r2SCANh predicts that RbAg2SbS4 (P3_221) has a calculated Eg (direct) of 1.88 eV.
HSE06 hybrid DFT gives Mg4As2Te (R-3m) a calculated Eg (direct) of 0.76 eV.
r2SCAN+rVV10 predicts that diarsenic triselenide (As2Se3) (P-3m1) has a calculated Eg (direct) of 0.66 eV. In the lab, As2Se3 (phase not stated) shows a smallest direct gap of 2.2 eV (single crystal, optical absorption and photoconduction).
r2SCAN meta-GGA gives rubidium fluoroberyllate (Rb2BeF4) (Pnma) a calculated Eg (direct) of 7.88 eV.
HSE06 hybrid DFT predicts that Cs2HgBr2F2 (I4/mmm) has a calculated Eg (direct) of 4.06 eV, a calculated Eg^SOC of 3.33 eV and a calculated minimum direct band gap with spin-orbit coupling of 3.88 eV.
HSE06 hybrid DFT predicts that SrAmVO4 (strontium americium vanadium oxide) (I4mm) has a calculated Eg (direct) of 0.77 eV.
HSE06 hybrid DFT gives neodymium oxytelluride (Nd2O2Te) (I4/mmm) (remark: 4f levels left out) a calculated Eg (direct) of 2.97 eV and a calculated Eg^SOC of 2.15 eV.
GW (G0W0@r2SCAN) gives CdZn4S5 (cadmium zinc sulfide) (P3m1) a calculated Eg (direct) of 2.84 eV, a Z(VBM) of 0.78, a Z_CBM of 0.81, a calculated Eg^SOC of 2.82 eV and a calculated minimum direct band gap with spin-orbit coupling of 2.82 eV. Measurements on CdZn4S5 (alloy, F-43m) find a band gap of 3.25 eV (film, 190 nm, optical absorption).
HSE06 hybrid DFT gives Na3Ca2TeO6 (C2/m) a calculated Eg (direct) of 3.54 eV.
HSE06 hybrid DFT predicts that BaSrSmGaS5 (Ima2) (remark: 4f levels left out) has a calculated Eg (direct) of 2.74 eV and a calculated Eg^SOC of 2.73 eV.
HSE06 hybrid DFT predicts that BaGa2I6 (barium gallium iodide) (R3) has a calculated Eg (direct) of 3.55 eV.
HSE06 hybrid DFT predicts that C15H17ClCuN2O2 (P-1) has a calculated Eg (direct) of 3.00 eV.
HSE06 hybrid DFT gives C3H5N5 (P21/c) a calculated Eg (direct) of 5.10 eV and a calculated Eg^SOC of 4.92 eV.
HSE06 hybrid DFT gives Rb2Pt3S4 (rubidium platinum sulfide) (Fmmm) a calculated Eg (direct) of 2.58 eV.
HSE06 hybrid DFT gives SrCaYBiO6 (P-1) a calculated Eg (direct) of 4.00 eV and a calculated Eg^SOC of 3.85 eV.
HSE06 hybrid DFT gives C20H18N2O8 (P-1) a calculated Eg (direct) of 3.34 eV and a calculated Eg^SOC of 3.20 eV.